Simulation summary

PbPu(AsO<sub>4</sub>)<sub>2</sub> (space group C2/m) was studied in r2SCAN, where its mean Bader charge (Pb) equals 1.55 e, its mean Bader charge (Pu) equals 2.58 e, its mean Bader charge (As) equals 2.82 e and its mean Bader charge (O) equals -1.22 e.
Within PBEsol with spin–orbit coupling, ThRh (space group Cmcm) is found to have a plasma energy of 5.0 eV, a root mean square Fermi speed of 0.59 ×10⁶ m/s, a states of both spins at Fermi level of 0.62 per eV per atom, an electron phonon coupling lambda of 0.36, a transport electron phonon coupling of 0.34 and a phonon energy below which half of the transport coupling lies of 9.8 meV.
a Sb<sub>2</sub>S<sub>3</sub>(100)/Ge<sub>2</sub>ON<sub>2</sub>(110) junction was studied in r2SCAN+rVV10, where its work of separation equals 0.77 J/m², its shortest distance across equals 2.07 Å and its interface dipole equals -0.23 eV.
Pca21 ZrO2(100) on Fd-3m ZnAl2S4(100) was studied in r2SCAN+rVV10, where its work of separation equals 1.20 J/m², its shortest distance across equals 1.74 Å and its interface dipole equals -1.24 eV.
Within r2SCAN, Ca2LaRh (space group Pnma) is found to have a width of hyperbolic range of 0.00 eV and a mean interband ε2 from 800 to 2500 nm of 34.
Within HSE06, NiAl<sub>4</sub>Sn (space group P4/mmm) is found to have a density of states within about 0.2 eV of the Fermi level of 0.286 states/eV per atom.
CsRbAu<sub>4</sub>P<sub>2</sub> (space group I-4m2) was studied in r2SCAN+rVV10 shifted to the HSE06 gap, where its theoretical onset above band gap equals 0.01 eV, its onset of direct absorption at 10 per μm equals 1.83 eV, its direct absorption at 589 nm equals 35 per μm and its efficiency of an ideal solar cell 0.5 μm thick by direct absorption equals 32.4 %.
Within r2SCAN, the Ta<sub>12</sub>NbO<sub>33</sub>(110) surface (space group C2) (terminated by a half layer of O, with O beneath and, on the other side, terminated by a half layer of O, with 2 O and O beneath) is found to have a mean surface energy of 0.93 J/m² and a mean tensile surface stress averaged over directions of 3.1 N/m.
Within HSE06, BaF<sub>4</sub> (space group R-3m) is found to have a theoretical band gap of 3.1 eV.
Ca<sub>2</sub>IrAg (space group P4/mmm) was studied in r2SCAN, where its resistivity times mean free path along worst axis equals 20.3 ×10⁻¹⁶ Ω m².
F on O's site in amorphous La2Si2O7 (mean over sites) was studied in HSE06 (remark: this method missed its lab check; a learned potential made the glass; only 1 of 6 sites gave a value), where its vertical level above valence band (charge 0 to +1) equals 4.20 eV and its vertical level below conduction band (charge 0 to +1) equals 1.69 eV.
Within r2SCAN, Ta<sub>3</sub>NiC (space group Cmcm) is found to have an interband ε2 (3 eV) of 14 and an interband ε2 (5 eV) of 12.
Within r2SCAN with spin–orbit coupling, SrPbHgO<sub>2</sub>Cl<sub>2</sub> (space group Cm) is found to have a valence spin splitting of 54 meV, a valence spin splitting coefficient α of 0.22 eV Å, a conduction spin splitting of 110 meV and a conduction spin splitting coefficient α of 0.79 eV Å.
Cs2PuF6 (space group P-3m1) was studied in r2SCAN, where its theoretical least direct gap equals 1.61 eV.
Within r2SCAN, WV<sub>2</sub>O<sub>6</sub> (space group C2) (ferromagnetic) (remark: doubtful: it includes the strain energy of another functional's geometry) is found to have a formation energy of -2.3 eV per atom.
Within AM05, Cd3In2GaP3Se3 (space group Cm) is found to have a mean electron effective mass of 0.06 electron masses.
Within r2SCAN, La12Ga6C (space group R-3) is found to have a field gradient Vzz (Ga) of 5.39 ×10²¹ V/m², a field gradient's asymmetry (Ga) of 0.92, a quadrupole coupling size (Ga) of 22.3 MHz, a highest NQR line (Ga) of 12.6 MHz, a field gradient Vzz (C) of 0.06 ×10²¹ V/m² and a field gradient's asymmetry (C) of 0.00.
Within r2SCAN, TiSn<sub>3</sub>S<sub>4</sub>Te<sub>4</sub> (space group C2) (+1.5% equibiaxial strain in (100)) is found to have a density of states within about 0.4 eV of the Fermi level of 0.344 states/eV per atom, an energy relative to the unstrained cell of 1.233 meV/atom and a mean in-plane stress, positive in tension of 0.520 GPa.
Within r2SCAN+U, RbNiAsF6 (space group P3) is found to have an energy above hull of 135 meV/atom and a density of 3.61 g/cm³.
Within r2SCAN, the point defect Vac<sub>O</sub> in amorphous zirconium-aluminum-oxygen (18.2 at.% Zr, 18.2 at.% Al and 63.6 at.% O) (site average at E<sub>F</sub> = E<sub>v</sub>, μ from the O<sub>2</sub> molecule) (remark: the same calculation in HSE06 failed its lab check; a learned potential made the glass) is found to have a formation energy (charge +2) of -0.14 eV, a formation energy (charge +1) of 3.01 eV, a formation energy (charge 0) of 6.25 eV, a formation energy (charge -1) of 10.27 eV and a formation energy (charge -2) of 14.20 eV.
Experiment gives unstrained PtMn (P4/mmm) a band gap of 0 eV (metallic, no gap). L10 PtMn (+3% equibiaxial strain in (100)) was studied in HSE03, where its theoretical band gap equals 0.0 eV.
Dy2Se2S (space group Pnma) was studied in r2SCAN+rVV10, where its volume equals 23 Å³ per atom.
Within r2SCAN, Fe<sub>6</sub>GaGe (space group P4/mmm) is found to have a states at the Fermi level of 0.45 per eV per atom.
Within r2SCAN, Rb<sub>2</sub>AgRhF<sub>6</sub> (space group Fm-3m) (lattice parameters set to Cs<sub>2</sub>AgRhF<sub>6</sub> values) is found to have a mean distance to the nearest neighbour of 2.273 Å and a mean distance from the Rb site to its 12 nearest neighbours of 3.134 Å.
The (110) surface of HfSe3 (space group Cmcm) (ending in Se over Se and Hf) was studied in r2SCAN+rVV10, where its surface energy equals 0.3 J/m².
CeCu2NpO2S2 (space group P4mm) was studied in r2SCAN, where its theoretical band gap equals 0.2 eV.
Within HSE06, the point defect Be<sub>Ge</sub> in A15 V<sub>3</sub>Ge (space group Pm-3n) (1-in-8 replacement) is found to have a substitution energy of 2.2 eV.
GeAs4S7 (space group P-3m1) was studied in r2SCAN+rVV10, where its volume equals 20 Å³ per atom.
Within r2SCAN, PdAuBi<sub>2</sub> (space group P-3m1) is found to have a resistivity at 300 K of 17 μΩ cm.
Within r2SCAN+rVV10, K<sub>2</sub>LiLuAs<sub>2</sub> (space group Ibam) is found to have an electrons per atom (filled shells, K 3p) of 6.0, a band centre from the valence band top (filled shells, K 3p) of -14.53 eV, an electrons per atom (filled shells, Lu 5d) of 2.0, an electrons per atom (filled shells, Lu 4f) of 14, a band centre from the valence band top (filled shells, Lu 4f) of -4.34 eV and an electrons per atom (filled shells, As 4s) of 1.6.
MoO(PO<sub>4</sub>) (space group Cc) (temperature: 300 K) was studied in r2SCAN+U, where its lattice thermal conductivity equals 5.3 W/(m K), its isotopically pure lattice thermal conductivity equals 5.3 W/(m K), its lattice thermal conductivity in 100 nm grains equals 3.7 W/(m K), its lattice thermal diffusivity equals 2.4 mm²/s, its isochoric heat capacity equals 2.19 MJ/(m³ K) and its heat capacity weighted anharmonic linewidth percent of frequency equals 1.7.
Within TPSS, dinickel boride (space group I4/mcm) (uniaxial [001] strain of +1.2%) is found to have a density of states within about 0.2 eV of the Fermi level of 0.592 states/eV per atom.